Calculated properties

When lithium thiophosphate (No. 121) is calculated with PBEsol, the computed energy gap is 2.79 eV. In experiments on Sn6Mn6Mg (P6/mmm), the ordered moment is 2.32 μB (powder, for Mn, 2 K, neutron diffraction). We ran r²SCAN on Sn6Mn6Mg (No. 191) and found that its max. atomic-sphere spin moment ms is 3.68 μB and its ΔE (lowest non-altermagnetic order minus lowest altermagnetic order) is -93 meV per magnetic atom.